Computed values

MgCdPdO4 (Imma) was studied in r2SCAN meta-GGA, where its calculated VBM–CBM gap equals 1.09 eV.
Holes in Ag2Sc2HfS6 (P-31m) was studied in HSE06 + SOC, where its largest ratio of power factor to scattering time at room temperature equals 34 ×10¹⁰ W/(m K² s), its largest ratio of power factor to scattering time at 600 K equals 65 ×10¹⁰ W/(m K² s) and its largest ratio of power factor to scattering time at 900 K equals 91 ×10¹⁰ W/(m K² s).
Within r2SCAN meta-GGA, TaIrGe (F-43m) is found to have a largest longitudinal piezoelectric stress constant of 0.01 C/m², a maximum longitudinal piezoelectric coefficient d_33* of 0.0 pC/N, a maximum piezoelectric strain constant in shear of 0.1 pC/N, an abs(d_h) of 0.0 pC/N, a maximum longitudinal piezoelectric voltage coefficient of 0.2 mV m/N and a highest thickness coupling coefficient k_t² of 0.0 %.
Fe2Se3 (C2/m) was studied in r2SCAN meta-GGA, where its shear modulus of elasticity equals 27.4 GPa, its Young modulus equals 69.5 GPa, its Poisson ratio (ν) equals 0.27, its theoretical density equals 5.87 g/cc, its bulk modulus equals 50.1 GPa and its elastic anisotropy (universal index) equals 0.16.
Within HSE06 hybrid DFT, M-DyTaO4 is found to have a volume of 12.2 A^3/atom. Measurements on DyTaO4 (P2/c) find a volume of 12.36 Å³/atom (diffraction).
SbAs9Cl26 (P1) was studied in G0W0 from r2SCAN, before the exciton, where its calculated E_g (G0W0, no excitonic correction) equals 3.60 eV.
Within r2SCAN+rVV10 with HSE06 band edges, I-42d ZnSnP2(110) on I-42d CuInSe2(110) (remark: not checked against measurements) is found to have a valence band offset ΔE_v (positive if lower in CuInSe2) of -0.09 eV and a conduction band offset ΔE_c (positive if lower in CuInSe2) of 0.89 eV.
Within r2SCAN meta-GGA, AgCu3S2 (Ibam) is found to have a CBM effective mass of 0.25 mₑ.